DFT results

DFT (r2SCAN) run on 6H-SiC(0001) with a NbAl3 overlayer finished: interfacial energy = 1.77 J/m²
r²SCAN+U run on orthorhombic FeTlO3 [Pnma] finished: bulk modulus = 182 GPa
DFT (PBEsol) run on orthorhombic Ga8P7As [Fmm2] finished: V/N = 20 Å^3/atom
DFT (r2SCAN) run on orthorhombic SnAu3Ag4 [Immm] finished: average volume of silver atoms by Bader partitioning = 16.8 Å³, average volume of gold atoms by Bader partitioning = 20.0 Å³, average volume of tin atoms by Bader partitioning = 18.5 Å³
r²SCAN+rVV10 run on Tl2Sc2PaSe6 [C2/m] finished: avg. Bader charge (Tl) = 0.60 e, avg. Bader charge (Sc) = 1.80 e, avg. Bader charge (Pa) = 2.09 e, avg. Bader charge (Se) = -1.15 e
DFT (r2SCAN) run on orthorhombic Ca6CoC2N7 [P21212] finished: bulk modulus = 62 GPa
DFT (PBEsol) run on tetragonal TaN [I41md] finished: V/N = 11 Å^3/atom; vs experimental value: TaN (P6/mmm): volume = 11.31 Å³/atom (diffraction)
DFT (r2SCAN) run on orthorhombic Zn2Lu [Imma] finished: electric field gradient Vzz at Lu = -8.60 ×10²¹ V/m², (Vxx − Vyy)/Vzz at the Lu site = 0.44, magnitude of CQ(Lu) = 726 MHz, highest nuclear quadrupole resonance frequency of lutetium = 152 MHz, electric field gradient Vzz at Zn = 5.38 ×10²¹ V/m², (Vxx − Vyy)/Vzz at the Zn site = 0.01
r²SCAN+rVV10 run on NbRu(101) deposited on BAs(100) (remark: this method failed a lab check: work of separation) finished: ideal work of separation = 3.31 J/m²
DFT (r2SCAN) run on hexagonal RuSrO3 [P63/mmc] finished: mean-field estimate of the ordering temperature = 524 K, Weiss temperature = 303 K, energy span of the magnon dispersion = 380 meV; vs experimental value: RuSrO3 (Pnma): Curie-Weiss temperature = 164 K (polycrystal, Curie-Weiss fit)
DFT (r2SCAN) run on Mg2NiGa2 [C2/m] finished: V/N = 17 Å^3/atom
DFT (r2SCAN) run on monoclinic Li6GdB3O9 [P21/c] finished: average gadolinium spin moment with its induced spin polarisation included = 7 μB
DFT (r2SCAN) run on orthorhombic AlCuMg [Amm2] finished: average volume of magnesium atoms by Bader partitioning = 6.3 Å³, average volume of copper atoms by Bader partitioning = 23.1 Å³, average volume of aluminum atoms by Bader partitioning = 17.8 Å³
hybrid DFT (HSE06) run on BaCe2NiS5 [I4/mcm] finished: computed min. direct gap = 2.24 eV
r²SCAN with HSE06 band edges run on triclinic Ca2Se3O8 [P-1], O-site S, site 2i at 0.25 0.07 0.96, in the growth that favours it most (remark: further charges may be stable) finished: energy of formation for net charge +1 with the electron chemical potential at the VBM = 3.13 eV, energy of formation for net charge 0 with the electron chemical potential at the VBM = 4.26 eV
DFT (r2SCAN) run on melilite-type Be2Er2GeO7 finished: average Er vibrational frequency ωav = 130 cm^-1, average Be vibrational frequency ωav = 705 cm^-1, average Ge vibrational frequency ωav = 317 cm^-1, average O vibrational frequency ωav = 486 cm^-1